orthorhombic La2SnS5 [Pbam] by r²SCAN → vibrational entropy (50 K) 25.6 J/(mol K), vibrational entropy (100 K) 84.0 J/(mol K), vibrational entropy (200 K) 185.6 J/(mol K), vibrational entropy (298 K) 257.6 J/(mol K), vibrational entropy (600 K) 391.2 J/(mol K), vibrational entropy (1000 K) 492.0 J/(mol K)
cubic Fr4NaCd3F12 [Im-3m] by r²SCAN → energy above hull 0.0 meV/atom, states at Fermi level 0.34 per eV per atom, unenhanced Sommerfeld coefficient 16.0 mJ/(mol K²), density 6.67 g/cm³, formation energy with spin-orbit coupling -2.609 eV/atom
NbAg5Zn4 [P4/mmm] by PBEsol+DMFT → electronic heat capacity coefficient γ 9.19 mJ/(mol K²)
cubic YMgFe4 [F-43m] by r²SCAN → energy above hull 108 meV/atom, cohesive energy 4.01 eV/atom, states at Fermi level 0.57 per eV per atom, unenhanced Sommerfeld coefficient 8.04 mJ/(mol K²), density 5.95 g/cm³
1T-NbSe2 [P-3m1], +2.4% uniaxial strain along [11-20] by PBEsol+DMFT → electronic heat capacity coefficient γ 5.175 mJ/(mol K²); vs observed: NbSe2 (P63/mmc): Sommerfeld coefficient 19.08 mJ/(mol K²) (from 0.6 to 10 K, by relaxation calorimetry, on a single crystal)
rhombohedral V3Co3Ga2 [R3m], double counting: fixed, bands: pbesol, kelvin: 600 by PBEsol+DMFT at 600 K with a fixed double counting → magnetic ions' share of the states at the poorer edge of the gap by DMFT, taken as 0 if there is no gap or a wide band sets it 0.00 %, electronic heat capacity coefficient by DMFT 29.6 mJ/(mol K²)
trigonal HfNbSnS6 [P-31m] by PBEsol+DMFT → electronic heat capacity coefficient γ 8.838 mJ/(mol K²)
orthorhombic Hg2ReF6 [Cmmm] by r²SCAN+rVV10 → energy above hull 8 meV/atom, cohesive energy 3.55 eV/atom, states at Fermi level 0.15 per eV per atom, unenhanced Sommerfeld coefficient 3.06 mJ/(mol K²), density 8.05 g/cm³, formation energy with spin-orbit coupling -1.892 eV/atom
orthorhombic TiNb2TaC4 [Pmmm] by PBEsol+DMFT → electronic heat capacity coefficient γ 7.512 mJ/(mol K²)
hexagonal CdNi5 [P-62m] by PBEsol+DMFT → electronic heat capacity coefficient γ 95.52 mJ/(mol K²)
monoclinic Al2Si2O7 [C2/c] by r²SCAN → isochoric heat capacity (50 K) 11 J/(mol K), isochoric heat capacity (100 K) 45 J/(mol K), isochoric heat capacity (200 K) 117 J/(mol K), isochoric heat capacity (298 K) 165 J/(mol K), isochoric heat capacity (600 K) 233 J/(mol K), isochoric heat capacity (1000 K) 257 J/(mol K)
IrSi2 [Fm-3m] by r²SCAN, harmonic, at constant volume → harmonic heat capacity at 298 K by r2SCAN 66.3 J/(mol K)